DFT results

NbHf2C2 in C2/c, #15, (010) surface
functional: DFT-r2SCAN
surface formation energy: 2.73 J/m2

orthorhombic CuSrO2, under 2.5 GPa pressure
functional: mTASK
density of electronic states g(E) within roughly 0.2 eV on either side of the Fermi level: 0.155 states/eV per atom

V5Si3–GaSb (001) interface
functional: r2SCAN with HSE06 band edges
remark: this method failed its lab check
electron barrier height: 0.48 eV
hole barrier height: 0.06 eV

FeSbSe in P21/c, #14, (010) surface, film thickness 12.1 Å
functional: HISS
calculated E_g (direct): 1.390 eV

gadolinium titanate in C2/m, #12
functional: DFT-r2SCAN
shear elastic modulus: 33.0 GPa
elastic modulus: 90.7 GPa
ν: 0.37
mass per unit volume: 5.19 g/cc
K: 115 GPa
universal anisotropy index A^U: 1.7
experimental value: Gd2Ti2O7 (Fd-3m): density 6660 kg/m³, or 6.66 g/cm³, bulk modulus 176 GPa (high-pressure X-ray diffraction)

Co2Sc3Ge7 in Cmmm, #65
functional: DFT-r2SCAN
ε″ (interband, 3 eV): 17
ε″ (interband, 5 eV): 11

ordered Zr0.25Ti0.75C in Cmmm, #65
functional: PBEsol+DMFT
maximum PM-phase persistent d-shell moment: 0.000 μB
largest instantaneous d-electron local moment: 1.483 μB
effective mass enhancement: 1.032

LiSr2CN2Br3 in Fd-3m, #227
functional: DFT-r2SCAN
average vibrational frequency of the lithium atoms: 195 1/cm
average vibrational frequency of the strontium atoms: 113 1/cm
average vibrational frequency of the carbon atoms: 866 1/cm
average vibrational frequency of the nitrogen atoms: 573 1/cm
average vibrational frequency of the bromine atoms: 84 1/cm

InPt5Si in P4/mmm, #123
functional: DFT-r2SCAN
Si 3p PDOS per atom integrated over occupied states: 2.8
silicon 3p band centre (filled states only, Fermi level at zero): -4.91 eV

Mg3ZnO4 in Pmmm, Zn vacancy, in the growth that favours it most
functional: r2SCAN with HSE06 band edges
remark: further charges may be stable
formation energy with the Fermi level at midgap: 0.46 eV

ordered Ge0.5Si0.5 in P21, #4
functional: DFT-r2SCAN
lattice thermal conductivity along the most conductive direction at 300 K (BTE, r2SCAN): 34.69 W/(m K)
lattice thermal conductivity enhancement on isotopic purification at 300 K (r2SCAN): 8.4 %

Sr2AuZnN in P21/m
functional: DFT-r2SCAN
electric field gradient V_zz at Zn: -15.3 ×10²¹ V/m²
zinc electric field gradient (EFG) asymmetry parameter: 0.38
Zn quadrupolar coupling constant C_Q (absolute value): 45.1 MHz
highest zero-field quadrupole resonance frequency of the Zn nuclei: 13.2 MHz
electric field gradient V_zz at N: 2.23 ×10²¹ V/m²
nitrogen electric field gradient (EFG) asymmetry parameter: 0.11

ThS2Cl2 in C2/m, #12
functional: r2SCAN+rVV10
hull distance: 55 meV/atom
cohesive energy (E_coh): 4.98 eV atom⁻¹
mass per unit volume: 4.35 g/cc
ΔH_f (incl. SOC): -1.951 eV atom⁻¹

monoclinic LaNbO4 (010) deposited on tetragonal Si3Ge (112) [diamond structure (110)]
functional: r2SCAN+rVV10 with HSE06 band edges
valence band discontinuity ΔE_v (positive if higher in LaNbO4): -4.13 eV
conduction band discontinuity ΔE_c (positive if higher in LaNbO4): 0.31 eV

C10H10O4Te2 in P-1, at 1 GPa
functional: HSE06+D3
longest Te–neighbour distance in the first coordination sphere: 2.136 Å
volume strain ε_V: -6.985 %

K2LiBO3 in C2, at 300 K
functional: DFT-r2SCAN
a-axis phonon thermal conductivity κ_ph: 1.1 W/(m K)
κ_lat (b axis): 0.93 W/(m K)
lattice thermal conductivity along [001]: 0.93 W/(m K)

Ho3PrS6 in P21/m, #11, Zr atom occupying a Ho lattice site (ZrHo), 2e site at (0.16, 0.25, 0.59), most favorable growth conditions for the defect
functional: r2SCAN with HSE06 band edges
remark: further charges may be stable
formation energy with the Fermi level at midgap: -0.63 eV

KNa2O2H in I4mm, #107, missing H atom (VH)
functional: r2SCAN with HSE06 band edges
remark: further charges may be stable
unpaired electron count at charge 0: 1
unpaired electron count at charge -1: 0.00

AgPt6Cr in P4/mmm, #123
functional: r2SCAN + SOC
Cr orbital moment for magnetization along the a axis: 0.128 μB

ZnTb2BaO5 in Pnma, #62
functional: DFT-r2SCAN
d_NN(Zn–O): 1.97 Å
d_NN(Tb–O): 2.30 Å
d_NN(Ba–O): 2.70 Å

Ir3Ni in R-3m, #166
functional: r2SCAN + SOC
Ni orbital moment for magnetization along the c axis: 0.062 μB

NdAg2Zn2As3O12 in I41/acd, #142
functional: DFT-r2SCAN
remark: 4f moments left out
net spin moment: 0.00 Bohr magnetons per atom

SnHgCu2Se3Te in Cm, #8, -0.5% equibiaxial strain in (010)
functional: PET-OMAD-S (machine-learned potential)
lowest zone-center optical phonon frequency (negative if imaginary): 31.68 1/cm

Ta4CN in P-3m1, #164
functional: r2SCAN+rVV10
enthalpy of formation: -0.85 eV atom⁻¹